crystal & symmetry & case & theory & remark & result & measured \\
\hline
Rb3AgO & P63/mmc & - & HSE06 & - & ΔEf -0.5 eV/atom & - \\
ZnB2N2 & R-3m, no. 166 & - & r2SCAN+rVV10, for the best-conducting or the mean polarisation & - & threshold energy for interband transitions to give ε″ = 1 (most conductive or averaged polarisation) 2.32 eV; ħω_p of the lowest plasmon (most conductive polarisation or polarisation average) 1.71 eV & - \\
Mg4CdZnN4 (magnesium cadmium zinc nitride) & P4/mmm, no. 123 & - & DD-r2SCANH with spin-orbit coupling & - & DD-r²SCANH direct–fundamental gap difference Eg,dir − Eg 0.00 eV & - \\
wurtzite zinc sulfide & - & at 4 GPa & PBEsol & - & V/N 18 Å3/atom & ZnS (P63mc) at ambient pressure: volume 19.81 Å³/atom (diffraction) \\
W2GeSi3 & P4mm, no. 99 & - & rev-vdW-DF2 & - & DOS within ~0.2 eV of EF 0.129 states/eV per atom & - \\
SiAsH & R-3, no. 148 & - & r2SCAN with spin-orbit coupling & - & VB-edge spin splitting Δv from r2SCAN 0.000 meV; Rashba parameter at the VBM (r2SCAN) 0.00 eV Å; CBM spin splitting (r2SCAN) 0.000 meV; αR (CBM, r2SCAN) 0.00 eV Å; valley splitting at the valence band maximum (r2SCAN) 0.000 meV & - \\
BiSb3O6 & P1, no. 1 & - & HSE06 & - & calculated direct gap Eg^dir 3.47 eV & - \\
Mg-Hg-Sn compound MgHgSn & P4mm, no. 99 & - & r²SCAN & - & ΔEf -0.1 eV/atom & - \\
CsCd4As3 (cesium cadmium arsenide) & P4/mmm, no. 123 & - & r²SCAN & - & ΔEf -0.4 eV/atom & - \\
RuCuAl2 & P4/mmm & - & MACE-MPA-0 (machine-learned potential) & - & K0 161 GPa & - \\
GaAs with an AlAs content of 40% and magnesium doping of 10^18.3 cm⁻³, for a growth temperature of 850 °C and an anion share of 0.7 & - & - & VASP (PBEsol with hybrid band edges) & - & log10 of the hole concentration in cm⁻³ 18.17; acceptor level EA 0.0353 eV; compensating charge density (log10 of the value in cm⁻³) 16.08; supersaturation (μ − μ_sat) -0.143 eV & - \\
CsAuICl2 & I4/mmm & - & r²SCAN & - & calculated Eg 1.2 eV & - \\
indium antimonate (InSbO4) & I4_1md, no. 109 & - & HSE06 & - & calculated Eg 2.3 eV & - \\
TaReFe2B2 (tantalum rhenium iron boride) & Pmn2_1, no. 31 & - & r²SCAN & - & mass per unit volume 13.05 g/cc; cohesion energy 6.61 eV/atom; DOS(EF) 0.541 per eV per atom & - \\
BiBa2BrCl6 & Imm2, no. 44 & - & r2SCAN, of the electrons alone & - & n_max − n_min 0.176; index of refraction 2.007 & - \\
MgCrN2 (magnesium chromium nitride) & P6_3/mmc, no. 194 & - & r²SCAN & - & ΔEf -0.8 eV/atom & - \\
cubic double perovskite barium magnesium tungstate & - & at 2.5 GPa & PBEsol & - & calculated smallest direct gap 2.972 eV & - \\
NaCdSb (sodium cadmium antimonide) & Pnma, no. 62 & - & PBE & - & V/N 28 Å3/atom & - \\
TiCrAlScO6 & P1, no. 1 & - & r2SCAN+U & - & mass per unit volume 4.37 g/cc & - \\
Al2PAs(11-20) surface & R3m, no. 160 & 5.9 Å film & HSE06@PBE & - & surface ionization potential 5.9 eV & - \\
trirutile WCr2O6 & - & - & derived from harmonic phonons (r2SCAN+U, with PBEsol+U's Born charges) & - & volumetric specific heat at 298 K from r2SCAN+U harmonic phonons 2.84 MJ/(m³·K) & - \\
Li4Cr2H13 & C2/m & - & r²SCAN & - & magnetization M 0.0 μ_B/atom & - \\
potassium pyrosulfate (K2S2O7) & C2, no. 5 & - & r²SCAN & - & ΔEf -1.8 eV/atom & K2S2O7 (monoclinic, C2/c): formation enthalpy -1984.5 kJ/mol, or -1.8698 eV/atom (298 K) \\
Y-Cu-Pb compound YCuPb & P6_3mc, no. 186 & - & r²SCAN & - & V/N 22 Å3/atom & - \\
ThP2O6Cl2 & P2_1/c, no. 14 & - & r2SCAN+rVV10 & - & shear elastic modulus 23 GPa; Young modulus 58 GPa & - \\
Lu3CdN (lutetium cadmium nitride) & Pm-3m, no. 221 & - & r²SCAN & - & mass per unit volume 10.62 g/cc; cohesion energy 4.77 eV/atom; DOS(EF) 0.14 per eV per atom & - \\
lanthanum oxytelluride (La2O2Te) & I4/mmm, no. 139 & +1.5% biaxial strain in the (001) plane & PBEsol & - & lowest zone-center optical phonon frequency (negative if imaginary) 70.36 cm-1; mean phonon thermal conductivity κph at a temperature of 300 K 6.705 W/(m K); basal-plane (⊥ c) lattice thermal conductivity at T = 300 K 8.139 W/(m K); κL along the c axis at 300 K 3.837 W/(m K); isotopically pure lattice thermal conductivity κ_pure at 300 K, averaged over x, y and z 6.866 W/(m K) & - \\
LaAgTa2O7 (lanthanum silver tantalum oxide) & I-4m2, no. 119 & - & r²SCAN & - & V/N 15 Å3/atom & - \\
KNaC2N2 & R-3m, no. 166 & - & the Bethe-Salpeter equation (on r2SCAN's bands) & - & lowest singlet exciton binding energy from the Bethe–Salpeter equation 3.058 eV; first bright exciton energy above S1 0.000 meV; splitting between the lowest singlet and the first non-dark singlet 0.000 meV; total oscillator strength density of the lowest-lying bright exciton 1.00 per nm³; oscillator strength of the first bright exciton along its strongest polarization direction 1.5 per nm³; ΔEST 1347.1 meV & - \\
AlBaGeH & P3m1, no. 156 & at 4 GPa & PBEsol & without LO-TO splitting & highest optical phonon frequency at Γ 1255 cm-1 & AlBaGeH (P3m1) at ambient pressure: highest zone-centre phonon 1250 cm⁻¹ (powder, infrared and inelastic neutron scattering) \\
NbIr3 & Pm-3m & - & PET-MAD-S 1.6 (machine-learned potential) & - & lowest zone-center optical phonon frequency (negative if imaginary) 126.3 cm-1 & - \\
CsBe2F5 (cesium beryllium fluoride) & P4_132, no. 213 & - & r²SCAN & - & shear elastic modulus 10 GPa; Young modulus 27 GPa & - \\